Computed values

r2SCAN predicts that IrRu3Si4 (space group Im-3m, No. 229) has a volume per atom of 13 A^3/atom. vdW-DF2 gives SSe7Sn3Ti (space group P3m1, No. 156) a volume per atom of 28 A^3/atom. r2SCAN predicts that Au4Mg3Y2 (space group P-3m1, No. 164) has a volume per atom of 21 A^3/atom. PET-OMAD-S (machine-learned potential) predicts that PRh3Y (space group I4mm, No. 107) has a volume per atom of 16 A^3/atom. r2SCAN+U+rVV10 predicts that Cl6Cs2LiMo (space group R-3m, No. 166) has a volume per atom of 27 A^3/atom. r2SCAN gives Cd2Hg2S5Zn (space group R3m, No. 160) (under biaxial strain of -0.75% in the (0001) plane) a volume per atom of 24 A^3/atom. r2SCAN gives Ag3ClF5 (space group C2/m, No. 12) a volume per atom of 16 A^3/atom. r2SCAN predicts that LiCo6P4 (space group P-6m2) has a volume per atom of 11 A^3/atom. HSE06 gives GeO6PbSe (space group P312, No. 149) (+0.75% axial strain in the [0001] direction) a volume per atom of 13 A^3/atom. r2SCAN gives As3S2Se2 (space group C2/m, No. 12) a volume per atom of 24 A^3/atom. r2SCAN gives Au4GeSb2Sn (space group Imma, No. 74) (Imma ordered phase, 62% dissimilar pairs) a volume per atom of 22 A^3/atom. r2SCAN+D3(BJ)-ATM gives ordered RhIn0.2Al0.8 (space group P4/mmm, No. 123) a volume per atom of 14 A^3/atom. r2SCAN predicts that Ir4Mg8Sr (space group I4/mmm, No. 139) has a volume per atom of 19 A^3/atom. r2SCAN+D3(BJ) gives BiPS6Sn (space group R3, No. 146) a volume per atom of 22 A^3/atom. r2SCAN predicts that Ge3PbSi (space group Imm2, No. 44) has a volume per atom of 25 A^3/atom. r2SCAN predicts that CoPd5 (space group Cmmm, No. 65) has a volume per atom of 14 A^3/atom. r2SCAN predicts that beta-Ge3N4 (space group P63/m) has a volume per atom of 12 A^3/atom. SevenNet-l3i5 (machine-learned potential) gives Ca2CrO4 (space group I4/mmm, No. 139) a volume per atom of 12 A^3/atom. As measured, Ge2Na2S6Zn (Cc) has a volume of 22.68 Å³/atom (293 K, diffraction). r2SCAN predicts that Ge2Na2S6Zn (space group Cc, No. 9) has a volume per atom of 23 A^3/atom. r2SCAN predicts that Ag6InZn5 (space group Cmmm, No. 65) has a volume per atom of 16 A^3/atom. HSE06 gives CaCs2O4Sn (space group P1, No. 1) a volume per atom of 18 A^3/atom. PBEsol gives CsKZn2Sb2 (space group C2/m) a volume per atom of 33 A^3/atom. r2SCAN gives NiAg2Zn3 (space group Cmmm) a volume per atom of 14 A^3/atom. mBEEF predicts that F6KTa (space group P42/mcm, No. 132) has a volume per atom of 17 A^3/atom. HSE12 gives RhRu (space group Pm-3m, No. 221) (remark: doubtful) a volume per atom of 15 A^3/atom. r2SCAN predicts that In6La2RhSn2 (space group P4/mmm, No. 123) has a volume per atom of 25 A^3/atom. In the lab, Bi12O20Ti (I23) shows a volume of 16.09 Å³/atom (293 K, diffraction). r2SCAN+D4 gives Bi12O20Ti (space group I23, No. 197) a volume per atom of 16 A^3/atom. r2SCAN predicts that CoNi2Sb8 (space group P-1, No. 2) has a volume per atom of 22 A^3/atom. PET-OMAD-S (machine-learned potential) predicts that Ag2BaMgO8V2 (space group P-3, No. 147) (+0.75% axial strain in the [1-100] direction) has a volume per atom of 13 A^3/atom. r2SCAN predicts that Ca4PbS5 (space group C2/m, No. 12) has a volume per atom of 24 A^3/atom. HISS predicts that AlCu2 (space group Fm-3m, No. 225) has a volume per atom of 15 A^3/atom. r2SCAN predicts that Ba6CaSr8 (space group R-3, No. 148) has a volume per atom of 61 A^3/atom.